Experimental results

When DyBiPt (F-43m, Z = 4, single crystal) is measured, the cell volume is 293.3 Å³.
Researchers measured CeTe3 (Ama2, Z = 4, diffraction) and found that its cell volume is 498.1 Å³.
Researchers measured TmCrO3 (Pnma, Z = 4, powder, X-ray diffraction) and found that its cell volume is 215.4 Å³.
When TbNi2B2C (I4/mmm, Z = 2, single crystal, 295 K, single-crystal X-ray diffraction) is measured, the cell volume is 131.7 Å³.
When YbS (Fm-3m, 8 atoms per cell) is measured, the cell volume is 184.4 Å³.
When EuPd2Si2 (I4/mmm, Z = 2, 300 K, powder X-ray diffraction) is measured, the cell volume is 177.3 Å³.
Researchers measured CuCr2Te4 (spinel, Fd-3m, 56 atoms per cell, X-ray diffraction) and found that its cell volume is 1381 Å³.
When DyS (NaCl type, Fm-3m, Z = 4, 298 K) is measured, the cell volume is 165.4 Å³.
When BaZrO3 (cubic perovskite, Pm-3m, Z = 1, powder, XRD Rietveld refinement) is measured, the cell volume is 73.81 Å³.
When GaSb (zincblende, F-43m, 8 atoms per cell, 298 K) is measured, the cell volume is 227 Å³.
When LaYbO3 (Pnma, 20 atoms per cell, powder, diffraction) is measured, the cell volume is 297.2 Å³.
When Ru (P63/mmc, 2 atoms per cell, diffraction) is measured, the cell volume is 27.11 Å³.
When Sr6YScB6O18 (R-3, hexagonal axes, Z = 3, diffraction) is measured, the cell volume is 1211 Å³.
Researchers measured ZnTeMoO6 (P21212, Z = 2, 293 K, diffraction) and found that its cell volume is 236.8 Å³.
Researchers measured AgGaSe2 (chalcopyrite, I-42d, 16 atoms per cell) and found that its cell volume is 390.9 Å³.
Researchers measured LaAlGe (I41md, 12 atoms per cell, diffraction) and found that its cell volume is 278.8 Å³.
Researchers measured LaHg (Pm-3m, 2 atoms per cell, diffraction) and found that its cell volume is 57.69 Å³.
Researchers measured GdNi5 (P6/mmm, 6 atoms per cell, diffraction) and found that its cell volume is 82.75 Å³.
Researchers measured MgGa2O4 (spinel, Fd-3m, Z = 8, polycrystal, quenched) and found that its cell volume is 567.5 Å³.
When Gd2Ni17 (P63/mmc, 38 atoms per cell, diffraction) is measured, the cell volume is 494.8 Å³.
Researchers measured TlAs3PbS6 (Fdd2, 176 atoms per cell, diffraction) and found that its cell volume is 4294 Å³.
Researchers measured C5H6O5N4 (P21/c, 80 atoms per cell, 296 K, diffraction) and found that its cell volume is 779.8 Å³.
When LiCaVF6 (LiCaAlF6 type, P-31c, Z = 2) is measured, the cell volume is 223 Å³.
Researchers measured ErPbAu (F-43m, Z = 4, diffraction) and found that its cell volume is 300 Å³.